Simulation summary

In experiments on SiSe2 (Ibam), the volume is 28.28 Å³/atom (diffraction). silicon(IV) selenide (Pa-3, cubic) was studied in r2SCAN+D3(BJ), where its volume equals 19.1 Å³/atom.

FeAl3Si2(001) [Pbcn]/BaSnO3(110) [Pm-3m], lattice match 2 was studied in r2SCAN+rVV10 (remark: this method failed a lab check: work of separation), where its work of separation equals 2.95 J/m².

Within r2SCAN+U+rVV10, LiWCl6 (P1, triclinic) is found to have an electron mass within layers of 6.6 m_e, an electron density of states mass of 3.3 m_e, an effective density of conduction states at 300 K of 1.5e+20 per cm³, a distance to the next conduction band of its spin of 0.01 eV, a distance to the conduction bottom of the other spin of 0.17 eV and a hole mass of 12 m_e.

CsRuIO6 (P312) was studied in r²SCAN, where its hole mass (in the ab plane) equals 1.1 m_e.

manganese disulfate (C2/m, monoclinic) was studied in r2SCAN+U+rVV10, where its electron mass (at 31° from [101]) equals 9.5 m_e, its electron mass (at 7° from [10−1]) equals 16 m_e and its electron mass (along b) equals 40 m_e.

Within r²SCAN, BaCaGa4O8 (P-31m, trigonal) is found to have a gap slope with pressure of 39.1 meV/GPa, a calculated gap slope with log volume of -4.21 eV, a calculated least direct gap slope with log volume of -3.96 eV and a hydrostatic bulk modulus of 108 GPa.

Within r²SCAN, Y2Ag2Se3S (Cm, monoclinic) is found to have a highest phonon frequency of 300 cm-1, a highest longitudinal phonon frequency at gamma of 300 cm-1, a mean phonon frequency of 130 cm-1, a Debye temperature of the mean phonon frequency of 250 K, a widest phonon gap of 0 cm-1 and a zero point energy of 24.2 meV/atom.

Co(O2)F2 (P2/c, monoclinic) was studied in r2SCAN+U+rVV10, where its field gradient Vzz (Co) equals 9.45 ×10²¹ V/m², its quadrupole coupling size (Co) equals 95.9 MHz, its highest NQR line (Co) equals 20.6 MHz, its field gradient Vzz (O) equals 14.3 ×10²¹ V/m² and its field gradient's asymmetry (O) equals 0.01.